- MgXe2 (P4/nmm): r2SCAN+rVV10 Xe-5p N(E_F) per eV per Xe atom 0.001
- Fm-3m CeO2(110) on Cmc21 ZrGeTe4(010): r2SCAN+rVV10 with HSE06 band edges VBO (CeO2 relative to ZrGeTe4) -2.20 eV, CBO (CeO2 relative to ZrGeTe4) 0.642 eV
- Zr2Pt2GaP (I-42d, no. 122): HISS calculated min. direct gap 1.607 eV
- Fe2Co13 (P-1, no. 2): DFT-r2SCAN (remark: metallic, and in good metals electrons carry most of the heat) B/G ratio 2.54, longitudinal sound velocity 5.94 km/s, speed of sound (transverse waves) 3.02 km/s, average acoustic velocity 3.38 km/s, Debye temperature T_D 453 K, amorphous limit of the lattice thermal conductivity 1.4 W/m-K
- Ta3Nb4Co6 (R-3m, no. 166): DFT-r2SCAN Ta-5d N(E_F) per eV per Ta atom 0.62, Nb-4d N(E_F) per eV per Nb atom 0.97, Co-3d N(E_F) per eV per Co atom 0.76
- SrPtIn2 (Cmcm, no. 63): DFT-r2SCAN average Sr Bader charge 1.37 e, average Pt Bader charge -1.52 e, average In Bader charge 0.07 e
- La2Mo2O9 (P1): DFT-r2SCAN ν of the strongest IR band 830 cm⁻¹, integrated intensity of the strongest infrared absorption band 860 km/mol, ΣI_IR 12836 km/mol, wavenumber of the highest-lying longitudinal polar phonon 956 cm⁻¹
- amorphous 27.4Al2O3-45.9TiO2-26.8HfO2 (mol%): r2SCAN+rVV10 (remark: a learned potential made the glass) specific heat capacity in the harmonic approximation at 500 K 0.630 kJ/(kg K), specific heat capacity in the harmonic approximation at 600 K 0.658 kJ/(kg K)
- C14H14N2O4 (P-1, no. 2): r2SCAN+rVV10 effective mass of electrons 5.40 m_0
- Fe2AlO4 (I-4m2): r2SCAN+U energy separation to the next valence band of the same spin 0.00 eV
- Nb2V4O9 (Pbcn, no. 60): r2SCAN+U with independent particles and r2SCAN+U's gap, at long wavelengths Δn(ω→0) in the IPA 0.195, long-wavelength refractive index (IPA) 2.87
- orthorhombic KNbO3(010) with a rutile IrO2(100) overlayer: r2SCAN+rVV10 (remark: this method failed a lab check: work of separation) separation work 1.83 J m-2
- Ba2HgWO6 (C2/m): DFT-r2SCAN W–O nearest-neighbor distance 1.92 Å, Hg–O nearest-neighbor distance 2.34 Å, Ba–O nearest-neighbor distance 2.68 Å
- A15 Nb3Ir: RPBE net magnetization 0.0 Bohr magnetons per atom
- Mg2In4Ga (P1, no. 1), tin-on-indium substitution (Sn_In) (site 8 of 8), 1 of 16 replaced: DFT-HSE06 substitutional energy 0.1 eV
- hexagonal Nb2GaC(0001) with a cubic LaTe(100) overlayer: r2SCAN+rVV10 separation work 2.13 J m-2, closest atomic contact across the interface 2.72 Å, Φ(LaTe) − Φ(Nb2GaC) -1.89 eV
- Pd7Tl (I4/mmm, no. 139): GFN1-xTB (tight binding) arithmetic mean of the Voigt and Reuss shear moduli 22.17 GPa, Hill Young's modulus E_H 62.61 GPa, c11 135.4 GPa, c12 115.2 GPa, c13 107.6 GPa, c33 133.5 GPa
- Rb2PaOs3O12 (C2, no. 5): DFT-r2SCAN density of states at the Fermi energy 0.30 per eV per atom
- RbLiPu2S4 (Cmcm, no. 63): r2SCAN shifted to the HSE06 gap zero-frequency electronic refractive index 2.37, ε_∞ 5.61, real refractive index (589 nm) 2.45
- CsCuMgS2 (I-4m2, no. 119): DFT-r2SCAN net magnetization 0.0 Bohr magnetons per atom
- CaAg4 (I4/m, no. 87): DFT-r2SCAN calculated bandgap energy 0.0 eV
- CuF3 (C2/m, no. 12): r2SCAN+D3(BJ) lowest optical-branch frequency at the BZ center (negative for an imaginary mode) 163.8 cm⁻¹
- Ca4Tc5O20 (I41/a, no. 88): DFT-r2SCAN volume 15 A^3/atom
- RbSmO2 (R-3m): DFT-r2SCAN rubidium electric field gradient (V_zz) -10.8 ×10²¹ V/m², asymmetry parameter η of the Rb EFG tensor 0.00, unsigned quadrupole coupling constant (QCC) of Rb 35.0 MHz, max. NQR freq. (Rb) 17.5 MHz, oxygen electric field gradient (V_zz) 0.44 ×10²¹ V/m², asymmetry parameter η of the O EFG tensor 0.00
- P-6m2 WN(0001) on Pbcm PbO(100): r2SCAN+rVV10 closest atomic contact across the interface 2.80 Å, interfacial dipole shift 2.28 eV
- V2C (Pbcn, no. 60): DFT-r2SCAN V-3d N(E_F) per eV per V atom 0.64, C-2p N(E_F) per eV per C atom 0.036
- CaGe4O9 (C2, no. 5), oxygen interstitial (O_i), defect formation energy minimized over growth conditions: r2SCAN with HSE06 band edges formation energy at the VBM for charge state +2 0.26 eV, formation energy at the VBM for charge state +1 0.61 eV, formation energy at the VBM for charge state 0 2.72 eV, formation energy at the VBM for charge state -1 5.68 eV, formation energy at the VBM for charge state -2 7.83 eV
- Mn4Si5O15 (P-1, no. 2): r2SCAN+U effective mass of electrons 3.30 m_0
- TiCuZnAl (Pmmm, no. 47): DFT (LDA) (remark: without LO-TO splitting) ω_max(Γ) 387 cm⁻¹
- C13H13N3O2 (P21, no. 4): r2SCAN+rVV10 energy separation between the two highest valence bands 0.00 eV
- NaAu(IO3)4 (P21/c): DFT-HSE06 calculated bandgap energy 3.6 eV; vs measured: NaAu(IO3)4 (P1): band gap 2.6 eV
- SrAuSn2 (Cmcm): DFT-r2SCAN real relative permittivity (n² − k²) at 633 nm 0.97, imaginary part of the dielectric function at 633 nm 14